DFT results

* As1 Br2 Sb1 Sn4 in P2/m: HSE06 volume 30 Å³ per atom
* Al1 Cu1 In2 O5 in P3m1: BEEF-vdW volume 13 Å³ per atom
* Cl2 Nd2 O8 Ti3 in Pbcn: r²SCAN volume 14 Å³ per atom
* Bi1 Rh1 S1 in P2_13: r2SCAN+rVV10 volume 19 Å³ per atom
* Hf2 K1 N3 in P-3m1: PBEsol volume 14 Å³ per atom
* Se2 Sn1 Te2 Zr1 in C2/m: HSE06+D3(BJ) volume 27 Å³ per atom
* Hf3 S5 Te1 in P3m1: BEEF-vdW volume 26 Å³ per atom
* Cu1 Se2 Ti6 in P-62m: r2SCAN+SOC volume 16 Å³ per atom
* Ge1 Hg1 O8 P2 in C2/m: HSE06 volume 13 Å³ per atom
* Ag2 Ba2 Hf1 Se5 in C2/m: r2SCAN+rVV10 volume 26 Å³ per atom
* C21H15ClO2S in P-1: r2SCAN+rVV10 volume 10 Å³ per atom
* La3BiO3 in C2/m: PBEsol volume 22 Å³ per atom
* Rh4 Si2 Zn1 in P4/mmm: r²SCAN volume 14 Å³ per atom
* Mg1 Pd3 Sb4 Sr2 in P-4m2: r²SCAN volume 24 Å³ per atom
* Ni5 Rh4 in I4/mmm: PET-OMat-S (machine-learned potential) volume 12 Å³ per atom
* YScNiRu in F-43m: r²SCAN volume 18 Å³ per atom
* Al1 Rb1 Te2 in I4/mcm: r2SCAN+rVV10 volume 34 Å³ per atom
* Hf1 In1 N1 Ti1 in P-3m1: mBEEF volume 15 Å³ per atom
* Mn1 Pt2 Zn1 in R-3m: r²SCAN volume 15 Å³ per atom
* Cl6 K1 Mg1 Rh1 in P312: r2SCAN+rVV10 volume 26 Å³ per atom
* ordered Ga0.2Al0.8Sb in R3m: PBEsol volume 29 Å³ per atom
* O2 Zr1 in Pbca: r2SCAN+SOC volume 13 Å³ per atom [measured: O2 Zr1 (P21/c): volume 11.72 Å³/atom (diffraction)]
* Pd1 Sb1 Sn1 in F-43m: HSE06 volume 23 Å³ per atom
* Ag1 Nb1 Pd2 in P4/mmm: r²SCAN volume 16 Å³ per atom